First-principles data

| Compound | Symmetry | Case | Method | Remark | Result | expt. |
|---|---|---|---|---|---|---|
| tetragonal Zn2SnSiAs4 | I-4 | tin vacancy defect (v(Sn)) | r²SCAN with HSE06 band edges | further charges may be stable | number of unpaired electrons (q = +2) 0.00; number of unpaired electrons (q = +1) 1; number of unpaired electrons (q = 0) 0.00; number of unpaired electrons (q = -3) 1 | - |
| rhombohedral Mg7Sn2Sb2 | R-3m | temperature: 300, bands: hse06, carriers: electrons, doping: 19 | phonons at Γ and the response to a field (r²SCAN+rVV10) | - | total (electronic + ionic) dielectric constant passed to AMSET 25.8; ħω_po 23 meV | - |
| antifluorite Ca2Ge | - | hydrogen interstitial (H(i)), in the growth that favours it most | r²SCAN with HSE06 band edges | further charges may be stable | defect formation energy at the valence band maximum (q = +1) 0.06 eV; defect formation energy at the valence band maximum (q = 0) 1.00 eV; defect formation energy at the valence band maximum (q = -1) 1.83 eV | - |
| monoclinic Rb2CaNp3O12 | C2/m | - | DFT-r2SCAN | - | magnetization 0.035 T; spin polarization P at the Fermi energy 100 % | - |
| Y4Al2O9 | P21/c | Cl on O's site, site 4e at 0.08 0.51 0.39, in the growth that favours it most | r²SCAN with HSE06 band edges | - | defect formation energy at the valence band maximum (q = +1) -3.46 eV; defect formation energy at the valence band maximum (q = -1) 7.44 eV | - |
| orthorhombic Co3Ge | Cmcm | - | DFT-r2SCAN | - | (ρλ)_max (worst transport axis) 14.4 ×10⁻¹⁶ Ω m²; charge-current spin polarization Pj 75 % | - |
| trigonal AlLaNi2As2 | P-3m1 | - | DFT-HSE06 | - | min. optical phonon freq. at Γ (imag. as negative) 61.78 cm⁻¹ | - |
| orthorhombic TiSe2 | Pnma | - | r²SCAN+rVV10 | - | volume per atom 22.3 Å³/atom | TiSe2 (P-3m1): volume = 21.80 Å³/atom (diffraction) |
| rhombohedral Tm2GeI2 | R-3m | - | r²SCAN+rVV10 | - | volume per atom 31.1 Å³/atom | - |
| monoclinic Fe2Ni5Ir2 | C2/m | - | DFT-r2SCAN | - | plasma frequency 4.43 eV; rms Fermi velocity ⟨v_F²⟩^(1/2) 3.22 ×10⁵ m/s; product of resistivity and mean free path 9.78 ×10⁻¹⁶ Ω m²; ωp,min 3.16 eV; ħω_p (max) 5.54 eV; ρλ product along the best axis 5.84 ×10⁻¹⁶ Ω m² | - |
| cubic RhPSe | P213 | - | DFT-HSE06 | - | calculated direct band gap 2.11 eV; calculated electronic band gap Eg with SOC included 1.81 eV | - |
| monoclinic Al4SiO8 | C2/m | silicon self-interstitial (Si(i)) | DD-RSH-CAM | - | (4+/2+) level relative to the valence band maximum 4.28 eV; (4+/2+) level's depth below the conduction band minimum 4.62 eV; (2+/0) level relative to the valence band maximum 5.71 eV; (2+/0) level's depth below the conduction band minimum 3.18 eV; (0/−) level relative to the valence band maximum 7.56 eV; (0/−) level's depth below the conduction band minimum 1.33 eV | - |
| interface between MgRu and a-SiO2 | - | - | r²SCAN with HSE06 band edges | a learned potential made the glass; doubtful | Schottky barrier height for holes 5.97 eV | - |
| orthorhombic BaMgAl3 | F222 | - | DFT-r2SCAN | - | lattice constant a 6.542 angstrom; b 6.540 angstrom; c 11.79 angstrom; ρ_calc 3.195 g cm⁻³; ⟨dNN⟩ 2.910 angstrom; Al–neighbour distance averaged over the 4 closest atoms 2.793 angstrom | - |
| trigonal Mg3Hg3S4Te2 | P3m1 | - | MACE-MPA-0 (machine-learned potential) | - | incompressibility 43 GPa | - |
| monoclinic Sn2WO5 | P21/c | - | r²SCAN+rVV10 | - | effective mass of electrons 1.90 m0 | - |
| hexagonal Ti5CuBi3 | P63/mcm | - | DFT-r2SCAN | - | Fermi-level DOS including spin-orbit effects 0.56 per eV per atom | - |
| Ca(HF2)2 | Fddd | - | DFT-r2SCAN | - | Fröhlich coupling constant α for electrons 3.90; polaronic binding energy of a conduction electron 387 meV; effective mass of the electron polaron 1.4 m0; Frohlich coupling strength for holes 12.6; effective LO phonon energy ħω_LO 94 meV | - |
| orthorhombic PtCo4Ni3 | Pmm2 | - | DFT-HSE06 | doubtful: the cells may be in different spin or electronic states, so their differences needn't come from the stated change | DOS near EF (about ±0.2 eV) 0.335 states/eV per atom; spin polarisation near the Fermi level -35.39 %; maximum site-projected spin moment 2.242 Bohr magnetons | - |
| TbIr4B4 | P42/n | - | r²SCAN+rVV10 | - | elastic shear modulus 65 GPa; elastic modulus 180 GPa | - |
| triclinic C12H12BN8Tl | P-1 | - | r²SCAN+rVV10 | - | 44 component of the elastic stiffness tensor in Voigt notation 5.8 GPa; 55 component of the elastic stiffness tensor in Voigt notation 8.0 GPa; 66 component of the elastic stiffness tensor in Voigt notation 6.4 GPa; 14 component of the elastic stiffness tensor in Voigt notation 0.9 GPa; 15 component of the elastic stiffness tensor in Voigt notation -0.8 GPa; 16 component of the elastic stiffness tensor in Voigt notation -0.4 GPa | - |
| stibiocolumbite (NbSbO4) | - | - | r²SCANh | - | calculated direct band gap 3.80 eV; calculated electronic band gap Eg with SOC included 3.68 eV; ρ_calc 5.70 g cm⁻³; ΔE vs. competing phases -29 meV/atom | band gap = 3.12 eV (powder), band gap = 3.1 eV (powder), density = 5.68 g/cm³ (stibiocolumbite, calculated from unit cell, X-ray) |
| trigonal TlMo6O17 | P-3m1 | - | DFT-r2SCAN | - | Fermi-level DOS including spin-orbit effects 0.11 per eV per atom | - |
| Li2CaCeCl8 | P-1 | - | r²SCAN+rVV10 shifted to the HSE06 gap | - | refractive index at 589 nm for light polarized at 46° to b 1.77; n (λ = 589 nm, E at 24° to c) 1.85; refractive index for 589 nm light polarised at an angle of 33° to the a-axis 1.88 | - |